When PbSO₃ (space group P2₁/m) is calculated with r²SCAN+rVV10, the calculated band gap is 3.80 eV.
When LaRhP (space group I41md) (element: H) is calculated with r²SCAN, the avg. E_bind of interstitial H is 0.34 eV/atom, the volume increase of the H-filled structure relative to the unfilled host is 2.1 %, the number of H atoms inserted per formula unit is 0.5, the energy of the H-filled structure relative to competing phases is -11 meV atom⁻¹ and the volume expansion per absorbed hydrogen atom is 2.6 Å³.
We ran r²SCAN on Sr2CoFeO6 (space group I4/mmm) and found that its volumetric mass density is 5.69 g cm⁻³, its signed distance to the hull of all other phases (positive above) is 35 meV atom⁻¹, its cohesive energy of the solid is 5.13 eV/atom and its D(E_F) is 0.09 per eV per atom.
When ordered Hf₀.₅Ti₀.₅O₂ (space group I-4m2) is calculated with PBE, the calculated direct band gap is 2.469 eV.
When Sr₂MgO₂Cl₂ (space group P2₁/m) is calculated with r²SCAN+rVV10, the volumetric mass density is 3.77 g cm⁻³, the signed distance to the hull of all other phases (positive above) is 158 meV atom⁻¹ and the cohesive energy of the solid is 4.86 eV/atom.
When NaCl-type ThSb is calculated with r²SCAN+rVV10, the volumetric mass density is 9.18 g cm⁻³, the signed distance to the hull of all other phases (positive above) is -46 meV atom⁻¹, the cohesive energy of the solid is 5.70 eV/atom and the D(E_F) is 0.73 per eV per atom.
When Gd₃ONSe₂ (space group C2/m) is calculated with r²SCAN, the maximum local magnetic moment is 6.86 Bohr magnetons, the magnetization is 0.00 T and the energy advantage of parallel spin alignment over the best alternative arrangement is -6 meV per magnetic atom.
We ran r²SCAN+rVV10, from the Fermi surface on Nb₃AsTe₃ (space group P6₃/m) and found that its average Drude plasma frequency is 1.68 eV.
We ran r²SCAN+rVV10 on K2PuCl6 (space group C2/m) and found that its volume is 29.2 Å³/atom. When it is measured, the volume is 31.14 Å³/atom (diffraction).
We ran HSE06 on CaCdGe₂N₄ (space group I-4) and found that its net magnetic moment μ is 0.00 Bohr magnetons per atom.
We ran PBE on Mn₂Fe₄Co₃Sn (space group R3m) and found that its volumetric mass density is 8.43 g cm⁻³, its signed distance to the hull of all other phases (positive above) is 62 meV atom⁻¹, its cohesive energy of the solid is 4.56 eV/atom and its D(E_F) is 0.69 per eV per atom.
We ran phonons alone in PBEsol, at 300 K on Li₂SrAg₂ (space group I4/mmm) and found that its electron λ_mfp(300 K) is 13.5 nm.